- CdSnBr6 in R-3: r2SCAN magnetic moment per atom 0.00 μB/atom
- C12H8CuN6O7 in C2/c: r2SCAN+rVV10 dE_g/dP 23.6 meV/GPa, calculated dE_g/d ln V -0.46 eV, calculated dE_g^dir/d ln V 0.48 eV, bulk modulus 19.7 GPa
- W5Si3(110)/Bi2Al4O9(100) contact, lattice match 2: r2SCAN+rVV10 with HSE06 band edges (remark: this method failed a lab check: a barrier's change between two metals on one substrate) Φ_Bn 0.711 eV, Φ_Bp 3.15 eV
- Mn3(AsO4)2 in P21/c: r2SCAN+U modulus of rigidity 31.8 GPa, Young modulus 84.1 GPa, Poisson's ratio σ 0.32, theoretical density 4.32 g/cm3, bulk modulus 77.8 GPa, elastic anisotropy (universal index) 0.77
- Zn5Se4S in R3m, electrons: HSE06+SOC maximum PF/τ at room temperature 1.6 ×10¹⁰ W/(m K² s), maximum PF/τ at 600 K 4.3 ×10¹⁰ W/(m K² s), maximum PF/τ at 900 K 7.5 ×10¹⁰ W/(m K² s)
- Sr16HgHf7O32 in P2/m: r2SCAN atomic volume 15.3 Å3/atom
- Rb3PbCl5 in Pnma: r2SCAN+rVV10 atomic volume 30.8 Å3/atom; vs lab value: volume = 31.65 Å³/atom (diffraction)
- C26H18Cl2N2Pd in P-1: r2SCAN+rVV10 average electron effective mass 2.80 m0
- CaSnS2 in P2_1/m, conduction-band electrons: HSE06+SOC 600 K Seebeck coefficient when doped to 1e+18 carriers per cubic centimeter -415 μV K⁻¹, 600 K Seebeck coefficient when doped to 1e+19 carriers per cubic centimeter -227 μV K⁻¹, 600 K Seebeck coefficient when doped to 1e+20 carriers per cubic centimeter -90 μV K⁻¹
- Ama2 Sr2GeSe4(100) on Pnma MoO3(100): r2SCAN+rVV10 with HSE06 band edges VBO (film − the substrate) 2.49 eV, CBO (film − the substrate) 1.92 eV
- HfCoNi2 in P4/mmm: r2SCAN V_zz at the Hf nucleus -0.66 ×10²¹ V/m², EFG asymmetry parameter η at the Hf site 0.00, abs(C_Q) for Hf 53.5 MHz, highest NQR transition frequency for Hf 11.5 MHz, V_zz at the Co nucleus -0.71 ×10²¹ V/m², EFG asymmetry parameter η at the Co site 0.00
- film of LaOBr(001) on Ge(110), lattice match 3: r2SCAN+rVV10 interface separation energy 0.246 J m-2, shortest nearest-neighbour distance across the interface 3.21 angstrom, interface dipole potential step ΔV -0.141 eV
- Sr2CdSi in Amm2: PET-OMAD-S (machine-learned potential) atomic volume 30.4 Å3/atom
- ZrO2-terminated BaZrO3(001) with a Ni(001) overlayer: r2SCAN+rVV10 (remark: this method failed a lab check: a work of adhesion's change between two substrates) work of interfacial separation per unit area 1.54 J m-2, adhesion work (no more than twice the surface energy of the metal) 1.54 J m-2, equilibrium wetting angle θ_eq 118 °
- ordered ReS0.5Te1.5 in P-1, isolated sheet, 2 layers: r2SCAN+D3(BJ)-ATM cleavage energy 0.31 J m-2
- Co2ZnGa in P4/mmm: r2SCAN V_zz at the Co nucleus -0.63 ×10²¹ V/m², EFG asymmetry parameter η at the Co site 0.42, abs(C_Q) for Co 6.35 MHz, highest NQR transition frequency for Co 1.34 MHz, V_zz at the Zn nucleus -1.81 ×10²¹ V/m², EFG asymmetry parameter η at the Zn site 0.00